Simulation summary

## monoclinic LiTlCdSe3 [Cm, no. 8]
HSE06 results
theoretical band-gap energy: 1.43 eV

## orthorhombic ZnGeO3 [Amm2, no. 38]
GGA-PBEsol results
theoretical band-gap energy: 1.39 eV

## zinc-blende MgTe, P = 1.5 GPa
HSE06 results
theoretical band-gap energy: 3.44 eV
observed: MgTe (F-43m) at ambient pressure: band gap = 3.6 eV

## trigonal CsLiCeCl6 [P-31c, no. 163]
HSE06 results
theoretical band-gap energy: 3.29 eV

## AlCr3S4 [Pm-3m]
r²SCAN results
theoretical band-gap energy: 0.00 eV

## orthorhombic HfTaNbC2 [Imm2, no. 44]
LDA results
theoretical band-gap energy: 0.00 eV

## hexagonal BaSnTeO6 [P-6c2, no. 188], constrained to the BaGeTeO6 lattice
vdW-DF2 results
theoretical band-gap energy: 2.70 eV

## cubic MgGeF6 [Fm-3m, no. 225]
r²SCAN results
theoretical band-gap energy: 6.87 eV

## rhombohedral MgIn2GeO6 [R-3, no. 148]
GGA-PBEsol results
theoretical band-gap energy: 1.91 eV

## rhombohedral Ti3S5Se [R3, no. 146]
HSE06+D3(BJ) results
theoretical band-gap energy: 0.25 eV

## LiHf4TiCo5Sb4Te2 [P3m1]
HSE06 results
theoretical band-gap energy: 0.33 eV

## orthorhombic CuSbF7 [Imma, no. 74]
HSE06 results
theoretical band-gap energy: 4.88 eV